Mo9 Nb1 W2 [No. 71], (010)-plane biaxial strain: +1.5% / r2SCAN / electronic density of states near the Fermi level (within about 0.4 eV) 0.541 states/eV per atom / avg. in-plane stress (+ = tension) 6.364 GPa
Y3Au3Sb4 [I-43d], Au vacancy, in the growth that favours it most / r2SCAN with HSE06 band edges / energy of formation for net charge 0 with the electron chemical potential at the VBM 1.09 eV / energy of formation for net charge -1 with the electron chemical potential at the VBM 1.11 eV
Ag15 Nb2 S20 V3 [No. 111] / r2SCAN+rVV10 / stiffness matrix element C11 55.5 GPa / stiffness matrix element C12 12.6 GPa / stiffness matrix element C13 12.7 GPa / stiffness matrix element C33 55.3 GPa / stiffness matrix element C44 5.6 GPa / stiffness matrix element C66 5.7 GPa
Cm ScAl3N4(010) [wurtzite (11-20)] on I4/mmm Bi2O2Se(112) / r2SCAN+rVV10 / ideal work of separation 1.03 J/m^2 / shortest nearest-neighbour distance across the interface 1.78 Å / interfacial dipole shift -0.162 eV
MnFe3Al [P21/c], (021) surface / r2SCAN / surface energy σ 2.09 J/m^2
La–Hf–O glass (18.2 at.% La, 18.2 at.% Hf and 63.6 at.% O), silicon on the hafnium site, site-to-site average / HSE06 (remark: this method missed its lab check; a learned potential made the glass) / vertical trap level above the valence band edge for q = -2 → -1 1.73 eV / vertical trap depth below the conduction band edge for q = -2 → -1 3.60 eV
B2 Na1 O6 Ra1 Y1 [No. 148] / r2SCAN shifted to the HSE06 gap / refractive index in the long-wavelength limit 1.70 / clamped-ion dielectric permittivity ε(∞) 2.89 / n(589 nm) 1.72 / long-wavelength Δn 0.047 / Δn(589 nm) 0.049 / ν_d 56
Ti3Ni2Ru [P4/mmm], 99Ru Mössbauer spectrum / r2SCAN / isomer shift at Ru nuclei with respect to a metallic Ru absorber 0.10 mm/s / signed quadrupole coupling constant (QCC) of Ru 0.14 mm/s / Ru-site V_zz 1.87 ×10²¹ V/m² / η_Q(Ru) 0.00
Ba2 Mg1 Sb2 [No. 72], temp. 300 K / r2SCAN+rVV10 / cubic-to-harmonic force ratio in percent at classical thermal displacements 20 / percent of heat-carrying phonon scattering due to four-phonon processes 9 / wave-like tunneling share of κ_L in percent 7
O4 V1 Zn2 [No. 12] / r2SCAN+U / Curie point T_c 13 K / T_MF 41 K / asymptotic Curie temperature 41 K / energy width of the spin-wave spectrum 47 meV / spin-wave stiffness constant D 19 meV Å² / exchange stiffness parameter 0.11 pJ/m
B6 La1 [No. 221] / LAK / polycrystalline shear modulus G 136 GPa / isotropic Young's modulus 326 GPa / Poisson's ratio (polycrystalline average) 0.195 / single-crystal elastic constant C11 486 GPa / single-crystal elastic constant C12 23.9 GPa / single-crystal elastic constant C13 23.9 GPa [experiment: Young's modulus 393 GPa, Poisson's ratio 0.2, C11 453 GPa, C12 18 GPa (single crystal, 200 K, ultrasonic)]
Li4 P2 Sr1 [No. 166], lithium self-interstitial, in the growth limit that most favours this defect / r2SCAN with HSE06 band edges / energy of formation for net charge +1 with the electron chemical potential at the VBM -0.53 eV / energy of formation for net charge 0 with the electron chemical potential at the VBM 1.10 eV
Al2 Ba1 C2 [No. 164] / PET-MAD-S 1.6 (machine-learned potential) / lowest zone-centre optic mode frequency (negative when imaginary) 110.6 cm-1
TiO2(B) [C2/m], -0.5% uniaxial strain along [010] / TM / mean atomic volume 12.1 Å³/atom [experiment: unstrained TiO2 (P42/mnm): volume 10.41 Å³/atom (diffraction)]
La6NiRh2 [P21/c] / r2SCAN / total magnetic moment per atom 0.09 μB per atom
Ni1 O6 V2 [No. 12], temp. 300 K / r2SCAN+U / median free path ℓ of the phonons that carry heat 11 nm / median group velocity of heat-carrying phonons 3.4 km s⁻¹ / median phonon scattering time for heat-carrying modes 3.0 ps
C1 Ca1 N2 [No. 166], electrons as charge carriers / r2SCAN+SOC / 300 K Seebeck coefficient when doped to 1e+18 carriers per cubic centimeter -433 μV/K / 300 K Seebeck coefficient when doped to 1e+19 carriers per cubic centimeter -240 μV/K / 300 K Seebeck coefficient when doped to 1e+20 carriers per cubic centimeter -83 μV/K / 300 K Seebeck coefficient when doped to 1e+21 carriers per cubic centimeter -43 μV/K
double perovskite La₂CoIrO₆ / r2SCAN+U / shortest Ir–O bond length 1.99 Å / shortest Co–O bond length 2.05 Å / shortest La–O bond length 2.41 Å
Cu2ZnInSe4 [I-42m] / r2SCAN / DOS at E_F 0.53 per eV per atom
Cu1 Ir1 Li1 Zn3(112̄0) surface [No. 156] / r2SCAN / surface energy σ 1.29 J/m^2
Sb2ScAlO6 [R3m] / PBEsol / bulk modulus B 99 GPa
crystalline Pd₃W gate on a-HfSiO₄, with 4.5 interfacial O atoms per nm² / r2SCAN with HSE06 band edges (remark: a learned potential made the glass; doubtful) / p-type SBH 3.229 eV
K2PaSbO6 [P4/mmm] / r2SCAN / Sb-site V_zz 14.4 ×10²¹ V/m² / η_Q(Sb) 0.00 / size of the Sb NMR quadrupolar coupling C_Q 189 MHz / highest Sb NQR frequency 56.8 MHz
TeO₂(100) covered by CuAu₃(100) / r2SCAN+rVV10 / shortest nearest-neighbour distance across the interface 1.92 Å / interfacial dipole shift 0.73 eV
Si1 Te1 Ti1 [No. 129] / r2SCAN+rVV10 / shortest Si–Si bond length 2.50 Å / shortest Ti–Si bond length 2.66 Å / shortest Ti–Te bond length 2.82 Å
ZnAl₂Te₄(100) covered by LaCd(100) / r2SCAN+rVV10 / shortest nearest-neighbour distance across the interface 2.95 Å / interfacial dipole shift -1.98 eV
amorphous Zr76Ba17Ti7 oxide / r2SCAN+rVV10 (remark: a learned potential made the glass) / harmonic phonon specific heat at 500 K 0.508 kJ/(kg K) / harmonic phonon specific heat at 600 K 0.524 kJ/(kg K)
RbBaPO4 [Pnma] / r2SCAN / Rb-projected ⟨ω_ph⟩ 98 cm-1 / Ba-projected ⟨ω_ph⟩ 100 cm-1 / P-projected ⟨ω_ph⟩ 631 cm-1 / O-projected ⟨ω_ph⟩ 461 cm-1
alpha-FeO(OH) / r2SCAN+U / conduction-band effective mass along b 1.5 m0 / electron effective mass along c 13 m0
Ca1 Ge3 La1 [No. 69] / r2SCAN / theoretical E_g 0.00 eV
S2 Se1 Si1 Y4 [No. 10] / r2SCAN / bulk modulus B 83 GPa
Bi1 Mn1 O6 W1 [No. 9], temp. 300 K / r2SCAN+U / phonon frequency at 50% of cumulative κ_lat (grain size 100 nm) 54 cm-1 / phonon frequency at 90% of cumulative κ_lat (grain size 100 nm) 287 cm-1